First-principles data

compound, symmetry, functional, atomic volume [Å^3/atom], observed
tetragonal AuCu2Zn intermetallic, P4/mmm, HSE06 hybrid DFT, 14, -
Mg3PN, P4/mbm, r2SCAN meta-GGA, 14, -
rhombohedral barium cerate, R-3c, r2SCAN meta-GGA, 17, volume 17.32 Å³/atom (diffraction)
monoclinic lithium thallium mercury sulfide (LiTlHgS2), C2/m, r2SCAN+rVV10, 24, -